α-aluminium trifluoride in R-3c
functional: DFT (PBEsol)
static permittivity: 4.8
measured: static permittivity = 6

CaCuN in P42/mmc, at 300 K
functional: r2SCAN meta-GGA
lattice thermal conductivity within one 100 nm grain (a): 12 W/(m K)
lattice thermal conductivity within one 100 nm grain (b): 12 W/(m K)
lattice thermal conductivity within one 100 nm grain (c): 4.2 W/(m K)

NaMoF6 in C2/m
functional: r2SCAN+U
other spins edge below the valence band top: 3.01 eV
other spins edge above the conduction band bottom: 0.54 eV

bismuth oxyselenide (Bi2O2Se) in I4/mmm
functional: r2SCAN meta-GGA
mean electron mass: 0.18 m_e
measured: electron mass = 0.37 m_e (along c)

Hf2MoCN2 in Imm2
functional: PBEsol+DMFT
largest lasting moment of a d shell in the paramagnet: 0.215 μB
largest instantaneous moment of a d shell: 1.723 μB
mass enhancement of the quasiparticles: 1.166

MnP2S6 in C2/c
functional: r2SCAN meta-GGA
nearest neighbours (P–S): 1.98 Å
nearest neighbours (Mn–S): 2.40 Å

Na2CuAlF7 in Imma
functional: r2SCAN shifted to the HSE06 gap
refractive index at long wavelengths: 1.38
electronic permittivity: 1.89
refractive index at 589 nm: 1.38
birefringence at long wavelengths: 0.029
birefringence at 589 nm: 0.031
Abbe number: 77

Sb3Te2S2 in C2/m
functional: r2SCAN+rVV10
field gradient Vzz (Te): -9.26 ×10²¹ V/m²
field gradient's asymmetry (Te): 0.04
field gradient Vzz (S): -6.73 ×10²¹ V/m²
field gradient's asymmetry (S): 0.12
quadrupole coupling size (S): 11.3 MHz
highest NQR line (S): 5.66 MHz

GeSi10C in P3m1
functional: DFT (PBEsol)
volume: 18.6 Å³/atom

LiMgInF6 in P42nm
functional: r2SCAN meta-GGA
mean electron mass: 0.64 m_e

HgCd2Se3 in Cc
functional: r2SCAN+rVV10
bulk over shear modulus: 3.90
longitudinal sound speed: 3.36 km/s
transverse sound speed: 1.47 km/s
mean sound speed: 1.66 km/s
Debye temperature: 161 K
minimum lattice thermal conductivity: 0.37 W/(m K)

W4MnB4 in Immm
functional: r2SCAN meta-GGA
shear modulus: 204 GPa
Young's modulus: 497 GPa

La2MgAl2 in P4/mbm
functional: r2SCAN meta-GGA
volume: 28.4 Å³/atom

stannite-type Cu2HgSiTe4
functional: DFT (PBEsol)
volume: 27.5 Å³/atom

cuprorivaite (calcium copper tetrasilicate), (001) surface, terminated by half a plane of Ca, with CuO4 beneath
functional: r2SCAN meta-GGA
moment within spheres of topmost atoms (Cu): 0.70 μB

β-Al0.5Ga1.5O3/β-Al1.5In0.5O3 on a (010) β-Al0.5Ga1.5O3 substrate
functional: a dielectric-dependent hybrid + SOC
electron barrier from the first layer into the second: 0.277 eV
theoretical first layer's gap: 5.583 eV
theoretical second layer's gap: 6.152 eV